r2SCAN predicts that a HfC contact on ZnTe(001) has an interface energy of 0.85 J/m².
r²SCAN+rVV10 gives ClHgLiS (space group #160) a mean electron mass of 0.12 electron masses.
r²SCAN with HSE06 band edges predicts that a missing O atom (V_O) in AlO₃Si (space group #162) has a zero phonon line (electron capture at charge +1) of 4.57 eV, a relaxation energy (electron capture at charge +1) of 1.57 eV, a mean phonon energy (electron capture at charge +1) of 67 meV, a lower bound on the Huang Rhys factor (electron capture at charge +1) of 23.5, a classical barrier to nonradiative capture (electron capture at charge +1) of 1.42 eV and an emission peak if radiative (electron capture at charge +1) of 2.99 eV.
HSE06 gives MoO₆Zn₃ (space group #148) a calculated smallest direct gap of 3.320 eV.
r2SCAN predicts that B₂Nb₂Ru (space group #128) has a highest phonon frequency of 620 cm-1, a mean phonon frequency of 329 cm-1, a Debye temperature of the mean phonon frequency of 631 K, a widest phonon gap of 161 cm-1, a zero point energy of 61.2 meV/atom and an isochoric specific heat at 298 K of 0.321 J/(g K).
r²SCAN+U gives O₁₃P₃V₃Zn (space group #4) an effective density of valence states at 300 K of 5.3e+20 per cm³, a distance to the next valence band of its spin of 0.01 eV and a distance to the valence top of the other spin of 1.90 eV.
r²SCAN+rVV10 gives MoO₃-II (at 600 K) a median speed (heat carriers along the worst direction) of 2.0 km/s and a median lifetime (heat carriers along the worst direction) of 4.6 ps.
r2SCAN gives BaCrO₆P (space group #149) a net moment of 0.11 μB per atom.
r²SCAN+U shifted to the HSE06 gap gives CrO₆SnTa (space group #163) a refractive index at long wavelengths of 2.15, an electronic permittivity of 4.62, a refractive index at 589 nm of 2.21, a birefringence at long wavelengths of 0.095, a birefringence at 589 nm of 0.095 and a Abbe number of 28.
r2SCAN predicts that CaCu₃Pt₂ (space group #191) has a plasma frequency of 5.49 eV, a rms Fermi velocity of 7.35 ×10⁵ m/s, a resistivity times mean free path of 12.5 ×10⁻¹⁶ Ω m², a lowest plasma frequency of 5.09 eV, a highest plasma frequency of 6.20 eV and a resistivity times mean free path along best axis of 10.3 ×10⁻¹⁶ Ω m².
r²SCAN+rVV10 predicts that P-31m Ta2N(11-2-1) on F-43m ZnTe(110) has a shortest distance across of 2.69 Å and an interface dipole of 0.126 eV.
r²SCAN+rVV10 predicts that AgGaS₅Zn₃ (space group #1) has a bulk modulus of 77 GPa.
Measurements on ZnO (wurtzite, P63mc) find a thermal conductivity of 0.54 W/(cm K) (approximate value). Boltzmann equation in PET-MAD, on a structure that the potential relaxed and DFT didn't gives ZnO (space group P63mc) (temperature: 300) a mean lattice thermal conductivity at 300 K by the Boltzmann equation in a learned potential of 54.45 W/(m K), a lattice thermal conductivity in its best direction at 300 K by the Boltzmann equation in a learned potential of 63.33 W/(m K), a lattice thermal conductivity in its worst direction at 300 K by the Boltzmann equation in a learned potential of 50.01 W/(m K), a ratio of the best direction's lattice thermal conductivity to the worst's at 300 K by the Boltzmann equation in a learned potential of 1.27, a mean lattice thermal conductivity with one isotope of each element at 300 K by the Boltzmann equation in a learned potential of 61.04 W/(m K) and a mean width of the phonons, as a share of their frequency, at 300 K by the Boltzmann equation in a learned potential of 0.70 %.
r²SCAN with HSE06 band edges predicts that a missing Lu atom (V_Lu) in LuNbO₄ (space group #13) (remark: further charges may be stable) has a zero phonon line (electron capture at charge 0) of 3.58 eV, a relaxation energy (electron capture at charge 0) of 1.26 eV, a mean phonon energy (electron capture at charge 0) of 72 meV, a lower bound on the Huang Rhys factor (electron capture at charge 0) of 17.5, a classical barrier to nonradiative capture (electron capture at charge 0) of 1.07 eV and an emission peak if radiative (electron capture at charge 0) of 2.32 eV.
HSE06 predicts that Mn₃O₁₆RuSr₈ (space group #139) has a calculated band gap of 0.00 eV.
MS0 gives orthorhombic MgSiN2 (space group Pna21) (+0.8% biaxial strain in the (001) plane) an energy relative to the unstrained cell of 1.530 meV/atom and a mean in-plane stress, positive in tension of 3.312 GPa.
r²SCAN+rVV10 predicts that CoSi₂(111)/AlN(10-10), coincidence cell 2 (remark: this method failed a lab check: work of separation) has a work of separation of 2.41 J/m².
PET-OMat-S (machine-learned potential) predicts that Cu₂Mg₃Sc₃ (space group #189) has an energy of formation of -0.13 eV per atom.
r2SCAN gives Au2CuAl (space group Fm-3m) an electrons per atom (filled shells, Au 5d) of 9.7, a band centre from the Fermi level (filled shells, Au 5d) of -5.52 eV, an electrons per atom (filled shells, Cu 3d) of 9.8, a band centre from the Fermi level (filled shells, Cu 3d) of -2.83 eV, an electrons per atom (filled shells, Al 3p) of 2.7 and a band centre from the Fermi level (filled shells, Al 3p) of -4.47 eV.
r²SCAN+rVV10 with HSE06 band edges predicts that B(01-12)/ScAlN₂(010) [wurtzite (10-10)] has a valence offset (film less substrate) of 1.81 eV and a conduction offset (film less substrate) of -0.35 eV.
r2SCAN gives SrPd2GeSb (space group P4/nmm) an elastic constant (C11) of 137 GPa, an elastic constant (C12) of 47.4 GPa, an elastic constant (C13) of 73.2 GPa, an elastic constant (C33) of 131 GPa and an elastic constant (C66) of 17.9 GPa.
r2SCAN gives an isolated Ag solute atom in α-Si₄Zr₅ a heat of solution of Ag of 1.13 eV, a heat of solution of Ag at saturation of 1.13 eV and a change of volume by one atom of Ag of -5.1 Å³.
r²SCAN+rVV10 gives YSe(100)/Bi₄Te₃(10-11) a shortest distance across of 2.97 Å and an interface dipole of -1.65 eV.
r2SCAN gives C₂FeHo (space group #38) a density of 8.40 g/cm³, an energy above competing phases of 25 meV/atom and a states at Fermi level of 0.38 per eV per atom.
GLLB-SC gives AuGeInS₂Se₂ (space group #5) (-0.8% uniaxial strain along [100]) a mean electron mass of 0.16 electron masses.
r²SCAN+rVV10 with HSE06 band edges predicts that a Mn-on-Zn substitution (Mn_Zn) in BeTe₂Zn (space group #31) (in the growth that favours it most) has a formation energy with Fermi level at valence band top (charge -1) of 2.47 eV and a formation energy with Fermi level at valence band top (charge -2) of 5.70 eV.
HSE06+BSE predicts that BaSi6N8O (space group Imm2) (at 6 GPa) has a binding energy of the lowest direct exciton of 0.603 eV and a refractive index at 589 nm with excitons of 2.102.
WC predicts that GeTi₃ (space group #221) has a density of states within about 0.2 eV of the Fermi level of 1.292 states/eV per atom.
PBE0 predicts that a Cl–H defect pair (Cl_O–Hᵢ) in m-O₂Zr (remark: at or just beyond a band edge in HSE06) has a transition level above valence band (-1/-2) of 5.63 eV and a transition level below conduction band (-1/-2) of 0.34 eV.
In experiments on Ga2O3 (R-3c), the refractive index is 2.01 (film, 269 nm, at 633 nm, spectroscopic ellipsometry). HSE06+BSE gives alpha-Ga₂O₃ (+2.25% shear strain between [0001] and [11-20]) a refractive index at 589 nm with excitons of 2.088.
r²SCAN+rVV10 gives TlZrF5 (space group P21/c) a shear modulus of 21 GPa and a Young's modulus of 56 GPa.
r2SCAN predicts that BaO₆SbV (space group #149) (remark: doubtful: two programs disagree under PBEsol) has a lowest optical phonon at the zone centre (negative if imaginary) of 43.08 cm⁻¹.